Calculated properties

* Nb4V2Si5 (Ibam): r2SCAN meta-GGA volume 15 Å³ per atom
* RaSrI4 (R-3m): r²SCAN+rVV10 volume 46 Å³ per atom
* Tl3Bi3VS8 (R-3m): r²SCAN+rVV10 volume 27 Å³ per atom
* Au2Ag3In (P-6m2): SOGGA volume 17 Å³ per atom
* Hf5AuSb3 (P6_3/mcm): r2SCAN meta-GGA volume 21 Å³ per atom
* HgMg3Te4 (Amm2), +1% uniaxial strain along [001]: GGA-PBEsol volume 34 Å³ per atom
* MgPdSn4 (I4/mcm): r2SCAN meta-GGA volume 24 Å³ per atom
* GaAlNAs (R3m): r²SCAN+SOC volume 16 Å³ per atom
* CoPt3Cu4 (C2/m): SevenNet-l3i5 (machine-learned potential) volume 13 Å³ per atom
* dimagnesium silicate (C2/m): MACE-MPA-0+D3(BJ) (machine-learned potential) volume 9 Å³ per atom [observed: Mg2SiO4 (Pnma): volume 10.33 Å³/atom (298 K, diffraction)]
* Sc2FeTl4Sn2 (I4/mmm): AM05 volume 23 Å³ per atom
* CsCl-type rhodium aluminide, -2% biaxial strain in the (110) plane: HSE06 hybrid DFT volume 13 Å³ per atom
* Ga6AlN6As (R3m), at 2 GPa: r2SCAN meta-GGA volume 12 Å³ per atom
* CaZr4Se8 (R-3m): r²SCAN+rVV10 volume 26 Å³ per atom
* RhPd3Pt4 (I4/mmm): r2SCAN meta-GGA volume 15 Å³ per atom
* ScAl5N6 (P3m1): PET-OMAD-S (machine-learned potential) volume 11 Å³ per atom
* AuOsBr6 (C2/m): r²SCAN+rVV10 volume 28 Å³ per atom
* ScMgB4 (P6/mmm): r2SCAN meta-GGA volume 10 Å³ per atom
* VTaP2 (Imm2): optB88-vdW volume 15 Å³ per atom
* Sc5Ge3 (P6_3/mcm): B3LYP volume 21 Å³ per atom
* Fe3(HPO4)4·4H2O (P2_1/c): r²SCAN+U volume 9 Å³ per atom [observed: volume 9.61 Å³/atom (diffraction)]
* LaPb (I4_1/amd): GGA-PBEsol volume 31 Å³ per atom
* NbAu2 (I4/mmm): WC volume 17 Å³ per atom [observed: NbAu2 (P6/mmm): volume 16.89 Å³/atom (diffraction)]
* Ta8Cu (I4/mmm): r2SCAN meta-GGA volume 17 Å³ per atom
* BaCuAgAs2 (I-4m2): r2SCAN meta-GGA volume 22 Å³ per atom
* Ag2CdSnTe2Se2 (Fmm2): r²SCAN+rVV10 volume 30 Å³ per atom
* La3IrAu2 (C2/m): r2SCAN meta-GGA volume 29 Å³ per atom
* MgMnBr6 (P312): GGA-PBEsol volume 25 Å³ per atom
* Ba2SrScO6 (Fm-3m), at 8 GPa: r2SCAN meta-GGA volume 16 Å³ per atom
* Cd2Mg2SSe3 (P3m1): rMS-RPBEl volume 28 Å³ per atom
* Si(SeO3)2 (P-3): r2SCAN meta-GGA volume 13 Å³ per atom
* Ti6Nb2VZn3 (Cmmm), +1.2% biaxial strain in the (001) plane: r2SCAN meta-GGA volume 16 Å³ per atom